{"compound": "Ca5Co2N6", "space_group": "C2/c", "method": "r2SCAN meta-GGA", "maximum local spin magnetic moment μ_spin within a sphere [μ_B]": 2.19, "min E(other magnetic orders) − min E(altermagnetic orders) [meV per magnetic atom]": -170}
{"compound": "Sr2LaUS6", "space_group": "P21/c", "method": "r²SCAN+rVV10", "maximum local spin magnetic moment μ_spin within a sphere [μ_B]": 1.18, "min E(other magnetic orders) − min E(altermagnetic orders) [meV per magnetic atom]": -1.1}
{"compound": "MoSeCl3", "space_group": "C2/c", "method": "r²SCAN+U+rVV10", "maximum local spin magnetic moment μ_spin within a sphere [μ_B]": 1.49, "min E(other magnetic orders) − min E(altermagnetic orders) [meV per magnetic atom]": -2.9}
{"compound": "RbBa2CrCl8", "space_group": "P-1", "method": "r²SCAN+U+rVV10", "maximum local spin magnetic moment μ_spin within a sphere [μ_B]": 2.73}
{"compound": "thiospinel CoRh2S4", "space_group": "Fd-3m", "method": "r2SCAN meta-GGA", "maximum local spin magnetic moment μ_spin within a sphere [μ_B]": 2.11}
{"compound": "C7H4CoO2S", "space_group": "C2/c", "method": "r²SCAN+rVV10", "maximum local spin magnetic moment μ_spin within a sphere [μ_B]": 2.31, "min E(other magnetic orders) − min E(altermagnetic orders) [meV per magnetic atom]": -1.5}
{"compound": "TiMnIr2", "space_group": "P4/mmm", "method": "r2SCAN meta-GGA", "maximum local spin magnetic moment μ_spin within a sphere [μ_B]": 3.68}
{"compound": "Y2MnNi2", "space_group": "Immm", "method": "r2SCAN meta-GGA", "maximum local spin magnetic moment μ_spin within a sphere [μ_B]": 3.76}
{"compound": "MnAuZn4", "space_group": "P6/mmm", "method": "r2SCAN meta-GGA", "maximum local spin magnetic moment μ_spin within a sphere [μ_B]": 3.88}
{"compound": "Y3CoZn2", "space_group": "Pnma", "method": "r2SCAN meta-GGA", "maximum local spin magnetic moment μ_spin within a sphere [μ_B]": 1.55, "min E(other magnetic orders) − min E(altermagnetic orders) [meV per magnetic atom]": -9.0}
{"compound": "CsNaTcCl6", "space_group": "P-31c", "method": "r²SCAN+rVV10", "maximum local spin magnetic moment μ_spin within a sphere [μ_B]": 2.07}
{"compound": "Mn8Si2B3", "space_group": "Pmmn", "method": "r2SCAN meta-GGA", "maximum local spin magnetic moment μ_spin within a sphere [μ_B]": 3.16}
{"compound": "MnWO3F2", "space_group": "Cmcm", "method": "r²SCAN+U", "maximum local spin magnetic moment μ_spin within a sphere [μ_B]": 4.17, "min E(other magnetic orders) − min E(altermagnetic orders) [meV per magnetic atom]": -2.1}
{"compound": "BaCoAs2", "space_group": "Fmm2", "method": "r2SCAN meta-GGA", "maximum local spin magnetic moment μ_spin within a sphere [μ_B]": 1.22, "min E(other magnetic orders) − min E(altermagnetic orders) [meV per magnetic atom]": -84}
{"compound": "NbCoRh", "space_group": "Ima2", "method": "r2SCAN meta-GGA", "maximum local spin magnetic moment μ_spin within a sphere [μ_B]": 1.22, "min E(other magnetic orders) − min E(altermagnetic orders) [meV per magnetic atom]": -48}
{"compound": "ScNbFe2", "space_group": "Fm-3m", "method": "r2SCAN meta-GGA", "maximum local spin magnetic moment μ_spin within a sphere [μ_B]": 1.78}
{"compound": "Ti4FeZn3", "space_group": "P4/mmm", "method": "r2SCAN meta-GGA", "maximum local spin magnetic moment μ_spin within a sphere [μ_B]": 1.65}
{"compound": "LaZnFeTiO6", "space_group": "Pc", "method": "r²SCAN+U", "maximum local spin magnetic moment μ_spin within a sphere [μ_B]": 3.82, "mean spin splitting ⟨ΔEs⟩ of the filled bands (topmost 1 eV) [eV]": 0.023, "avg. spin splitting (CBM to CBM + 1 eV) [eV]": 0.021}
{"compound": "Y2Sc2C", "space_group": "P-3m1", "method": "r2SCAN meta-GGA", "maximum local spin magnetic moment μ_spin within a sphere [μ_B]": 0.18}
{"compound": "CoGaAlO4", "space_group": "P41", "method": "r²SCAN+U", "maximum local spin magnetic moment μ_spin within a sphere [μ_B]": 2.58, "min E(other magnetic orders) − min E(altermagnetic orders) [meV per magnetic atom]": -6.3}
{"compound": "CrPdPt6", "space_group": "P4/mmm", "method": "r2SCAN meta-GGA", "maximum local spin magnetic moment μ_spin within a sphere [μ_B]": 3.00}
{"compound": "PuPt2Si2", "space_group": "P4/nmm", "method": "r2SCAN meta-GGA", "maximum local spin magnetic moment μ_spin within a sphere [μ_B]": 4.94}
{"compound": "Cs3RbAg2F9", "space_group": "P-3m1", "method": "r2SCAN meta-GGA", "maximum local spin magnetic moment μ_spin within a sphere [μ_B]": 0.63}
{"compound": "Cu3(PO4)2 (copper(II) orthophosphate)", "space_group": "P21/c", "method": "r²SCAN+U", "maximum local spin magnetic moment μ_spin within a sphere [μ_B]": 0.75, "mean spin splitting ⟨ΔEs⟩ of the filled bands (topmost 1 eV) [eV]": 0.021, "avg. spin splitting (CBM to CBM + 1 eV) [eV]": 0.014, "min E(other magnetic orders) − min E(altermagnetic orders) [meV per magnetic atom]": 0.3, "experimental value": "Cu3(PO4)2 (P-1): ordered moment 0.68 μB (for Cu)"}